Simulation summary

In the lab, unstrained Li4NCl (R-3m) shows a = 3.662, c = 19.772 Å (powder). We ran DFT (PBEsol) on Li4NCl [R-3m] (-1.5% biaxial strain in the (10-10) plane) and found that its lattice parameter a is 3.618 Å, its c-axis lattice parameter is 19.33 Å, its calculated density is 1.776 g/cm3, its average distance from each atom to its closest neighbor is 2.048 Å, its minimum distance from Li to its nearest neighbors is 1.891 Å and its longest Li bond length in the first coordination shell is 2.141 Å.
We ran DFT (PBEsol) on ScPd2Ni [P4/mmm] (no spin) and found that its lattice parameter a is 3.906 Å, its c-axis lattice parameter is 3.763 Å, its calculated density is 9.156 g/cm3 and its average distance from each atom to its closest neighbor is 2.712 Å.
Experiment gives SnC2N2S2 (P-1) a = 4.924 Å (single crystal, single-crystal X-ray diffraction, on the paper's own axes). When SnC2N2S2 [P-1] is calculated with r2SCAN+rVV10, the lattice parameter a is 4.788 Å, the unit cell dimension b is 5.681 Å, the c-axis lattice parameter is 10.23 Å, the calculated density is 2.880 g/cm3 and the average distance from each atom to its closest neighbor is 1.446 Å.
We ran HSE06 hybrid DFT on monoclinic K2Sn2S5 [C2/c, No. 15] and found that its lattice parameter a is 11.174 Å, its unit cell dimension b is 7.889 Å, its c-axis lattice parameter is 11.567 Å and its angle β between lattice vectors a and c is 108.35 degrees.
When orthorhombic BaLa2In2S7 [Pbam, No. 55] is calculated with RPBE, the lattice parameter a is 11.906 Å, the unit cell dimension b is 12.732 Å and the c-axis lattice parameter is 4.133 Å.
When monoclinic AgGa3AsPSe2 [P2, No. 3] (ordered Pmm2 structure) is calculated with HSE06 hybrid DFT, the lattice parameter a is 3.947 Å, the unit cell dimension b is 11.94 Å, the c-axis lattice parameter is 3.951 Å, the calculated density is 5.179 g/cm3 and the average distance from each atom to its closest neighbor is 2.444 Å.
We ran r2SCAN meta-GGA on monoclinic ordered Sr0.75Ca0.25Ag2 [C2, No. 5] (under an applied pressure of 1 GPa) and found that its lattice parameter a is 8.907 Å, its unit cell dimension b is 8.172 Å, its c-axis lattice parameter is 8.925 Å, its calculated density is 6.599 g/cm3, its average distance from each atom to its closest neighbor is 2.929 Å and its minimum distance from Ag to its nearest neighbors is 2.753 Å.
In the lab, Ca3GeO (Imma) shows a = 6.676, b = 9.441, c = 6.676 Å (single crystal, 100 K, single-crystal XRD, on the paper's own axes). When Ca3GeO [Imma] (+2.25% uniaxial strain along [010]) is calculated with HSE06 hybrid DFT, the lattice parameter a is 6.644 Å, the unit cell dimension b is 9.642 Å, the c-axis lattice parameter is 6.658 Å, the calculated density is 3.252 g/cm3, the average distance from each atom to its closest neighbor is 2.522 Å and the minimum distance from Ca to its nearest neighbors is 2.358 Å.
Experimentally, TiSi2 (Fddd) has a = 4.8, b = 8.268, c = 8.552 Å (diffraction, on the paper's own axes). We ran r2SCAN+D3 on C54 titanium disilicide [Fddd, No. 70] and found that its lattice parameter a is 4.744 Å, its unit cell dimension b is 8.162 Å and its c-axis lattice parameter is 8.479 Å.
In the lab, Ca3SiO (Imma) shows a = 6.67, b = 9.43, c = 6.67 Å (powder X-ray diffraction, on the paper's own axes). When orthorhombic Ca3SiO [Imma, No. 74] is calculated with r2SCAN meta-GGA, the lattice parameter a is 6.651 Å, the unit cell dimension b is 9.409 Å, the c-axis lattice parameter is 6.676 Å, the calculated density is 2.613 g/cm3, the average distance from each atom to its closest neighbor is 2.509 Å and the minimum distance from Si to its nearest neighbors is 3.091 Å.
We ran DFT (PBEsol) on triclinic Ag2Sn [P-1, No. 2] and found that its lattice parameter a is 4.222 Å, its unit cell dimension b is 5.233 Å, its c-axis lattice parameter is 5.906 Å, its calculated density is 9.681 g/cm3, its average distance from each atom to its closest neighbor is 2.911 Å and its avg. distance from Sn to its 12 NNs is 3.023 Å.
We ran r2SCAN meta-GGA on the point defect Mn_Ni in cubic V6IrNi [Pm-3, No. 200] (1 of 4 replaced) and found that its lattice parameter a is 4.701 Å, its mean distance between the dopant and its 12 nearest neighbours is 2.600 Å and its atomic volume change ΔΩ/Ω0 is 0.060 %.